Calculations on Co4 Hf1 In4 Pd4 Zr3 [P-43m] with r2SCAN yield a volume per atom of 16.9 Å^3/atom.
Calculations on P63/mmc Nb2AlC(0001) on P-4m2 Ga2AsP(112) [zincblende (110)] with r²SCAN+rVV10 yield a shortest distance across the interface of 2.50 Å and a potential step due to the interface dipole of 0.278 eV.
Calculations on tellurobismuthite (bismuth telluride) with r²SCAN with spin–orbit coupling (remark: The undoped crystal's own electrons and holes change the coefficient by 10 μV/K or more up to 10¹⁹ per cm³ at 300 K, up to 10²⁰ at 600 K and up to 10²⁰ at 900 K, and the second set's often at heavier doping and lower temperature too. Those values hang on the gap, and on giving electrons and holes the same relaxation time. r2SCAN usually makes a gap too narrow. HSE06 gives these bands a gap of 0.09 eV) yield an intrinsic charge-carrier density (n_i, 300 K) of 2.3e+18 cm⁻³, an intrinsic charge-carrier density (n_i, 600 K) of 1.7e+19 cm⁻³ and an intrinsic charge-carrier density (n_i, 900 K) of 4.4e+19 cm⁻³.
With r²SCAN-L, we obtain for Au1 O2 Rh1 [P63/mmc] a volume per atom of 13.0 Å^3/atom.
Calculations on Ag1 Hf1 Na1 Te3 [P21/m] with r²SCAN+rVV10 yield a centroid of the occupied Te 5p PDOS (E_VBM = 0) of -2.77 eV.
With r2SCAN, we obtain for Mo2 Nb6 Ti1 [C2/m] a plasma frequency of 5.53 eV, an rms Fermi velocity ⟨v_F²⟩^(1/2) of 4.19 ×10⁵ m/s, a product of resistivity and mean free path of 7.33 ×10⁻¹⁶ Ω m², a plasma frequency along the direction where it is lowest of 4.70 eV, a maximum Drude plasma frequency of 6.77 eV and a best-axis ρλ of 4.81 ×10⁻¹⁶ Ω m².
Calculations on Ca1 O8 Sc4 Sr1 [F-43m] (under biaxial strain of +2.25% in the (110) plane, other dimensions fixed) with HSE06+BSE yield a binding energy E_b of the lowest-energy direct exciton of 0.756 eV, a lowest optically allowed excitonic transition energy of 4.954 eV and a refractive index at 589 nm including excitonic effects of 2.041.
With r²SCAN+rVV10, we obtain for Cd2 K2 O1 Se2 [C2/m] a main component V_zz of the EFG tensor at O of 10.9 ×10²¹ V/m², an asymmetry parameter of the electric field gradient at O of 0.03, a modulus of the oxygen nuclear quadrupole coupling e²Qq/h of 6.75 MHz, a highest zero-field quadrupole resonance frequency of the O nuclei of 2.03 MHz, a main component V_zz of the EFG tensor at Se of -6.23 ×10²¹ V/m² and an asymmetry parameter of the electric field gradient at Se of 0.59.
With r2SCAN, we obtain for B1 Li1 O4 Si1 [I-4] a frequency of the highest phonon mode of 1182 cm^-1, a highest zone-center longitudinal optical phonon frequency of 1182 cm^-1, an arithmetic mean of the phonon frequencies of 586 cm^-1, a Debye temperature from the mean lattice vibrational frequency of 1124 K, a widest gap in the phonon density of states of 93 cm^-1 and a zero-point vibrational energy of 108.9 meV/atom.
With DD-RSH-CAM with spin-orbit coupling, we obtain for red bronze KMo3O9 [C2/m] (based on the r2SCAN crystal structure) a calculated electronic band gap of 1.32 eV.
Calculations on C16H12N4O22Rb2U [P-1] with r²SCAN+U shifted to the HSE06 gap yield a refractive index in the long-wavelength limit of 1.67, a high-frequency relative permittivity of 2.79, a 589 nm refractive index of 1.70, an optical birefringence (λ → ∞) of 0.196, an optical anisotropy Δn (589 nm) of 0.226 and an Abbe number of 27.
Calculations on Am1 Co4 O8 [C2/m] with r²SCAN+U yield a ΔE_f of -1.53 eV atom⁻¹.
Calculations on the (31-1) surface of Sr2Cu2ZrS5 [C2/m] (ending in Cu over SrS) with r2SCAN yield an E_surf of 0.46 J m⁻².
With r2SCAN, we obtain for TiCo4Ga [F-43m] a net spin moment of 0.99 μ_B/atom.
With r2SCAN, we obtain for ThRh4B4 [P42/nmc] a ΔE_f of -0.63 eV atom⁻¹.
Calculations on the (001) surface of Ca5Sb2As2 [Cmce] (ending in 2 Ca over Sb, from the bulk band edges) with HSE06 yield a CBM depth below vacuum of 2.35 eV.
With r²SCAN+U, we obtain for the (10-1) face of La1 Mn1 Nb1 O6 Sr1 [Pc] an E_surf of 1.19 J m⁻².
Calculations on Au1 Na3 S2 [R-3c] (at T = 300 K) with r2SCAN yield a grain-interior phonon thermal conductivity parallel to a at 100 nm grain size of 1.2 W/(m K), a lattice contribution to the thermal conductivity along b within one grain of size 100 nm of 1.2 W/(m K) and a single-grain lattice thermal conductivity κ_l (c axis, 100 nm grain) of 2.1 W/(m K).
With GFN1-xTB (tight binding), we obtain for Ge1 Pt7 [Fm-3m] (+2% uniaxial deformation along [110]) a strain energy per atom of -1.625 meV/atom and a σ (uniaxial, tension positive) of -0.919 GPa.
With r2SCAN, we obtain for Cd2 Cl2 P1 [P21/c] a volume per atom of 24.3 Å^3/atom. Measurements on it find a volume of 23.90 Å³/atom (diffraction).
With r2SCAN, we obtain for As3 Mn1 Rh4 Sr2 [P-4m2] a largest spin magnetic moment in an atom-centered sphere of 3.75 μB.
With r²SCAN+U, we obtain for Zn3Mn2Ta4O16 [P1] a magnitude of the spin contribution to the manganese magnetic moment in the presence of SOC of 3.35 μB.
Calculations on Sc1 Ti3 Zn4 [P4/mmm] with r2SCAN yield a volume dependence of the magnetic moment, ∂ln m/∂ln V of 1.57 and a bulk modulus B of 103 GPa.
Calculations on Al2 Ga1 Zr1 [I4/mmm] with vdW-DF3-opt1 yield a lowest ω_opt(Γ) (< 0 if imaginary) of 74.54 cm^-1.
With r2SCAN, we obtain for the (100) face of La1 Rh2 Ti2 [I4/mmm] (4.3-Å-thick slab) a mean nearest-neighbour distance of 2.462 Å, a film thickness measured between the outermost atomic centers of 2.134 Å and a minimum interatomic distance of 2.310 Å.
With r²SCAN+rVV10, we obtain for Ba2Pt3AgSb4 [P-4m2] an interband contribution to ε_2 at 0.5 eV of 42, an interband contribution to ε_2 at 0.75 eV of 31, an interband contribution to ε_2 at 1 eV of 25, an interband contribution to ε_2 at 1.25 eV of 21, an interband contribution to ε_2 at 1.5 eV of 15 and an interband contribution to ε_2 at 2 eV of 8.7.
Calculations on Fm-3m Ag(111) on P-31m SrSb2O6(10-11) with r²SCAN+rVV10 with HSE06 band edges (remark: this method failed a lab check: a barrier's change between two metals on one substrate) yield a Schottky barrier Φ_n of 1.61 eV and a Schottky barrier Φ_p of 3.25 eV.
With r2SCAN, we obtain for CaBe2Ge2-type NdNi2As2 an unscreened plasma energy ħω_pl of 3.9 eV, a square root of the mean-square Fermi velocity of 0.55 ×10⁶ m/s, a total DOS at the Fermi level (both spins) of 0.33 per eV per atom, an electron-phonon interaction constant λ_el-ph of 0.50, an electron-phonon coupling parameter for transport of 0.49 and a phonon energy at which the cumulative transport electron-phonon coupling reaches half its total of 9.5 meV.
With HSE06, we obtain for F6 Ir1 Li1 Na1 [P-31c] a calculated electronic band gap of 2.11 eV.
Calculations on La1 Rh3 [P63/mmc] with r2SCAN yield a volume per atom of 18.1 Å^3/atom. Experimentally, La1 Rh3 (R-3m) has a volume of 18.06 Å³/atom (diffraction).
With r²SCAN+U shifted to the HSE06 gap, we obtain for MgTi2O4 [P1] a calculated absorption onset relative to the band gap of 0.37 eV, a lowest photon energy with direct absorption coefficient α_dir ≥ 10 μm⁻¹ of 2.41 eV, a linear absorption coefficient (direct transitions, 589 nm) of 0.40 per μm and a limiting efficiency of a 0.5-micrometre-thick solar cell based on the direct absorption spectrum of 16.1 %.
With r²SCAN+rVV10, we obtain for Ba1 Ge1 Se2 [Pmc21] an energy above the convex hull of 82 meV/atom, a cohesive energy of the solid of 4.24 eV atom⁻¹ and a density of 5.31 g cm⁻³.